First-principles data

* SrRhTeO6 (P312): DFT-r2SCAN average phonon frequency of the Sr atoms 127 1/cm, average phonon frequency of the Rh atoms 266 1/cm, average phonon frequency of the Te atoms 242 1/cm, average phonon frequency of the O atoms 454 1/cm
* TiTe$_2$(0001) [P$\bar{3}$m1] on Bi$_2$Al$_4$O$_9$(010) [Pbam]: r²SCAN+rVV10 minimum interfacial distance 3.57 Å, interface dipole (ID) 0.05 eV
* TaN(11$\bar{2}$0) [P$\bar{6}$2m] on HgI$_2$(001) [P4$_2$/nmc]: r²SCAN+rVV10 minimum interfacial distance 3.44 Å
* RbSn$_2$Br$_5$ (I4/mcm, #140): r²SCAN+SOC r2SCAN+SOC band gap 2.50 eV; vs lab value: optical gap = 3.2 eV (powder, optical spectroscopy)
* Mg$_3$HgO$_4$ (C2/m, #12): DFT (LDA) direction-averaged hole mass m$_h$ (harmonic mean) 1.227 m0
* La$_2$Pd$_3$AgAl$_4$ (P$\bar{4}$m2, #115): DFT-r2SCAN heat of formation -0.76 eV atom⁻¹
* La$_2$Ag$_4$Zn$_3$In (P$\bar{4}$m2, #115): DFT-r2SCAN In quadrupolar coupling constant C$_Q$ (absolute value) 183 MHz, position of the highest-frequency peak in the indium NQR spectrum 30.6 MHz
* Eu2Cd2As3 (C2/m), 151Eu Mössbauer spectrum: r²SCAN+rVV10 mean isomer shift δ with respect to EuF$_3$ -10.7 mm/s
* 2H-WSe2 (P63/mmc), B on W's site, in the growth that favours it most: r²SCAN+rVV10 with HSE06 band edges (remark: further charges may be stable) charge-state +1 formation energy (E$_F$ at the VB maximum) 3.59 eV, charge-state 0 formation energy (E$_F$ at the VB maximum) 3.52 eV, charge-state -1 formation energy (E$_F$ at the VB maximum) 4.13 eV
* Sc$_4$SnN$_2$S (P$\bar{6}$m2, #187): DFT-HSE06 calculated energy gap 0.00 eV
* Co$_6$Sn$_5$Al (Cmmm, #65), non-spin-polarized: DFT-PBEsol volume 14.2 Å^3/atom
* amorphous (TiO$_2$)$_{0.59}$(BaO)$_{0.41}$: r²SCAN+rVV10 (remark: a learned potential made the glass) average Born effective charge of Ba 2.83 e, average Born effective charge of O -2.29 e, average Born effective charge of Ti 4.20 e
* Pt$_2$Bi$_3$Te (P$\bar{3}$, #147), substitutional Br impurity at the Te site, site fraction 1/6: DFT-r2SCAN N(E) within ~0.4 eV of E$_F$ 0.430 states/eV per atom
* Ca$_3$HfZr$_2$N$_6$ (C2/m, #12), holes: HSE06+SOC maximum power factor per unit relaxation time (PF/τ) for Seebeck magnitudes ≥ 100 μV/K at 600 K 16 ×10¹⁰ W/(m K² s)
* rock-salt ZrC (Fm-3m), +1.5% biaxial strain in the (110) plane: DFT (LDA) min. optical phonon freq. at Γ (imag. as negative) 414.7 1/cm
* tetragonal FeSi$_2$, under biaxial strain of -2.4% in the (001) plane: DFT (LDA) volume 11.6 Å^3/atom; vs lab value: unstrained FeSi2 (P4/mmm): volume = 12.88 Å³/atom (diffraction)
* Y$_2$ZnPtO$_6$ (P2$_1$/c, #14): DFT-r2SCAN heat of formation -2.49 eV atom⁻¹
* Sc5Si3 (P63/mcm), at 300 K: DFT-r2SCAN median mean free path of heat-carrying phonons 46 nm, thermal-conductivity-weighted median phonon group velocity 4.5 km/s, median phonon lifetime (heat-carrying modes) 9.3 ps
* (11$\bar{2}$0) Ga$_2$AlB$_2$As$_5$ surface (R3m, #160), slab thickness = 3.7 Å: HSEsol (remark: doubtful: it includes the strain energy of another functional's geometry) specific surface energy 0.52 J/m^2
* BaAgF6 (P-1): DFT-r2SCAN single-crystal elastic constant C45 4.5 GPa, single-crystal elastic constant C46 2.4 GPa, single-crystal elastic constant C56 7.3 GPa
* (101) YRu$_2$B$_2$ surface (Fddd, #70): DFT-r2SCAN non-dissociative H$_2$O adsorption energy with the r2SCAN functional -1.14 eV
* CaCu4P2 (R-3m), -0.5% biaxial strain in the (0001) plane: DFT-HSE06 min. optical phonon freq. at Γ (imag. as negative) 90.80 1/cm
* HoMoO4F (P21/c), at 600 K: DFT-r2SCAN frequency below which phonons contribute 50% of κ$_L$ 45 1/cm, frequency below which phonons contribute 90% of κ$_L$ 762 1/cm
* Ba(AsF$_6$)$_2$ (P1, #1), conduction-band electrons: HSE06+SOC Seebeck coefficient (1e+18 cm⁻³ doping, 300 K) -477 μV/K, Seebeck coefficient (1e+19 cm⁻³ doping, 300 K) -282 μV/K, Seebeck coefficient (1e+20 cm⁻³ doping, 300 K) -112 μV/K, Seebeck coefficient (1e+21 cm⁻³ doping, 300 K) -22 μV/K
* CaZrAs$_2$ (R3m, #160): DFT-r2SCAN Zr quadrupolar coupling constant C$_Q$ (absolute value) 12.3 MHz, position of the highest-frequency peak in the zirconium NQR spectrum 3.70 MHz
* (010) Li$_2$BaSi surface (Pmmn, #59), terminated by Li over BaSi: DFT-r2SCAN direction-averaged surface stress (tensile positive) 0.9 N/m
* Pt$_3$Cu$_4$ (Imm2, #44): DFT-r2SCAN d$_{NN}$(Cu–Cu) 2.49 Å, Pt–Cu nearest-neighbor distance 2.55 Å
* Ca$_2$SiB$_2$O$_7$ (P$\bar{4}$2$_1$m, #113), temperature: 300 K: DFT-r2SCAN κ$_L$ along a 10 W/m·K, κ$_L$ along b 10 W/m·K, lattice thermal conductivity κ$_l$ in the c direction 8.6 W/m·K
* MgZrTa (Cmme, #67): DFT-r2SCAN real part of the relative permittivity at 633 nm -11, Im(ε) at 633 nm 21
* Hf$_6$IrAs$_2$ (P$\bar{6}$2m, #189): DFT-r2SCAN bulk modulus B$_0$ 149 GPa
* amorphous Hf$_{16.67}$Si$_{16.67}$O$_{66.67}$ (at.%), Cu interstitial defect, site-to-site average: DFT-r2SCAN (remark: the same calculation in HSE06 failed its lab check; a learned potential made the glass) (2+/3+) level relative to the valence band maximum -0.47 eV, (+/2+) level relative to the valence band maximum 0.72 eV, (0/+) level relative to the valence band maximum 4.01 eV, (-/0) level relative to the valence band maximum 3.12 eV, (-/+) level relative to the valence band maximum 3.57 eV
* Pd$_2$PtSb (P4/mmm, #123): DFT-r2SCAN interband ε$_2$ at 3 eV 14, interband ε$_2$ at 5 eV 8.1